We ran r2SCAN on rhombohedral PbSc3B4O12 in R32 and found that its Pb atomic magnetic moment μ(Pb) is 0.11 μ_B.
When rhombohedral Ti2Se3 in R-3c is calculated with r2SCAN, the Ti atomic magnetic moment μ(Ti) is 0.87 μ_B and the Se atomic magnetic moment μ(Se) is -0.08 μ_B.
We ran r²SCAN+U on rhombohedral CeNa2RbCl6 in R3 and found that its Ce atomic magnetic moment μ(Ce) is 0.99 μ_B.
When tetragonal BiPd5Mn in P4/mmm is calculated with r2SCAN, the Mn atomic magnetic moment μ(Mn) is 4.23 μ_B.
We ran r²SCAN+rVV10 on C16H34Cu2N8O2PtS4 in P-1 and found that its Cu atomic magnetic moment μ(Cu) is 0.64 μ_B and its O atomic magnetic moment μ(O) is 0.08 μ_B.
When cubic Al20Cr2Ce in Fd-3m is calculated with r2SCAN, the Ce atomic magnetic moment μ(Ce) is -0.16 μ_B and the Cr atomic magnetic moment μ(Cr) is 1.78 μ_B.
We ran r2SCAN on tetragonal FeCo2Ge in P4/mmm and found that its Co atomic magnetic moment μ(Co) is 1.53 μ_B and its Fe atomic magnetic moment μ(Fe) is 3.12 μ_B. Experiment gives FeCo2Ge (Fm-3m) an ordered moment of 2.56 μB (for Fe, 5 K, powder neutron diffraction).
When orthorhombic Pt6Ni5Co in Immm is calculated with r2SCAN, the Co atomic magnetic moment μ(Co) is 2.23 μ_B.